Calculated properties

Nb4AlSnC2 (space group #187); r2SCAN meta-GGA; shear modulus 101 GPa; Young's modulus 254 GPa; Poisson ratio 0.26; density 7.39 g/cm³; hydrostatic bulk modulus 174 GPa; universal anisotropy index 0.23
LiHTe (space group Pmc21), (110) surface, 11.2 Å film; PBEsol+D3(BJ); surface electron affinity 2.75 eV
rhombohedral Ca3SiO5 (space group #160), O vacancy, lattice site 3a (0 0 0.94), growth environment most favourable for its incorporation; r2SCAN with HSE06 band edges (remark: further charges may be stable; The perfect crystal gains by a distortion that a defect or a carrier set off in another calculation, so it is probably unstable at 0 K, and these numbers are for the undistorted form); formation energy with Fermi level at valence band top (charge +2) -6.39 eV; formation energy with Fermi level at valence band top (charge +1) -2.84 eV; formation energy with Fermi level at valence band top (charge 0) 1.51 eV
Ge3O4(110) surface (space group #135), terminated by Ge over O; r2SCAN meta-GGA; tensile surface stress averaged over directions -0.8 N/m
MgSO4 (space group Cmcm), (111) surface, ending in half a plane of Mg over O, 2 O, S and MgO; r2SCAN meta-GGA; surface energy 0.66 J/m²
Ce2HSe2F (space group #187); r2SCAN meta-GGA; magnetisation 0.20 T
Tb3Co2Ge3 (space group Cmcm), wavelength: 633, thickness: 10; r2SCAN meta-GGA; least plasma energy over polarisations 0.83 eV; ratio of the second-greatest to the greatest of the three principal plasma energies 0.45; reflectance at 633 nm 45 %; plasmonic quality −ε1/ε2 at 633 nm 0.00; lightness L* 71; redness a* 2
ScNi5P2 (space group #71); r2SCAN meta-GGA; states at the Fermi level 0.65 per eV per atom
Cu2InGaTe2Se2(11-1) surface (space group #5), terminated by Cu over Te, from the bulk band edges; r2SCAN+rVV10; surface ionization energy 4.85 eV
CuMnS2 (space group #51); r2SCAN meta-GGA; plasma frequency 2.46 eV; rms Fermi velocity 3.87 ×10⁵ m/s; resistivity times mean free path 34.0 ×10⁻¹⁶ Ω m²; lowest plasma frequency 2.07 eV; highest plasma frequency 2.89 eV; resistivity times mean free path along best axis 25.7 ×10⁻¹⁶ Ω m²
Sc2O2S (space group #194); r2SCAN meta-GGA; volume 13.5 Å³ per atom [expt.: volume = 13.43 Å³/atom (diffraction)]
CdMn2(P2O7)2 (space group P-1); HSE06 hybrid DFT; calculated band gap 3.27 eV
USn (space group #221); rVV10; net moment 1.67 μB per atom
Ca2ZnAl (space group Amm2); r2SCAN meta-GGA; states at the Fermi level 0.58 per eV per atom
La6FeAs2 (space group P-62m); r2SCAN+rVV10; states at the Fermi level per eV per atom of its element (La 5d) 0.94; states at the Fermi level per eV per atom of its element (La 4f) 0.13; states at the Fermi level per eV per atom of its element (Fe 3d) 0.71; states at the Fermi level per eV per atom of its element (As 4s) 0.022; states at the Fermi level per eV per atom of its element (As 4p) 0.15
6H-SiC; LC-ωPBE; calculated smallest direct gap 9.181 eV [expt.: SiC (cubic, F-43m): smallest direct gap = 6.0 eV (300 K)]
Pd3Se2 (space group #155); r2SCAN meta-GGA; electrons per atom (filled shells, Pd 4d) 9.1; band centre from the Fermi level (filled shells, Pd 4d) -2.98 eV; electrons per atom (filled shells, Se 4p) 4.3; band centre from the Fermi level (filled shells, Se 4p) -4.46 eV
Ba2Cu2O5 (space group #55); r2SCAN meta-GGA; mean field temperature 38 K; Curie Weiss temperature 38 K; magnon bandwidth 296 meV
Ba3AsN (space group #194); r2SCAN+rVV10; electrons per atom (filled shells, Ba 5p) 5.9; band centre from the valence band top (filled shells, Ba 5p) -13.18 eV; electrons per atom (filled shells, As 4s) 1.8; band centre from the valence band top (filled shells, As 4s) -9.03 eV; electrons per atom (filled shells, As 4p) 4.8; band centre from the valence band top (filled shells, As 4p) -1.04 eV
SnGeSi6 (space group P-42m), -2.4% biaxial strain in the (001) plane; TASK; calculated band gap 0.22 eV
amorphous Zr66Ta34 alloy; r2SCAN meta-GGA (remark: a learned potential made the glass; some cells are partly ordered); harmonic heat capacity (100 K) 0.156 J/(g K); harmonic heat capacity (150 K) 0.180 J/(g K); harmonic heat capacity (200 K) 0.190 J/(g K); harmonic heat capacity (250 K) 0.195 J/(g K); harmonic heat capacity (300 K) 0.198 J/(g K); harmonic heat capacity (400 K) 0.201 J/(g K)
Ba2CuMoO6 (space group #139); r2SCAN+U; electrons per atom (filled shells, Ba 5p) 5.9; band centre from the valence band top (filled shells, Ba 5p) -10.46 eV; electrons per atom (filled shells, Cu 3d) 9.2; band centre from the valence band top (filled shells, Cu 3d) -3.41 eV; electrons per atom (filled shells, Mo 4d) 3.4; band centre from the valence band top (filled shells, Mo 4d) -4.11 eV
CaNbSbO6 (space group #8); DFT (PBEsol); energy of formation -2.35 eV per atom
EuSb2O4Cl (space group P4/mmm); r2SCAN meta-GGA; hole mass (in the ab plane) 0.69 m_e; hole mass (along c) 2.9 m_e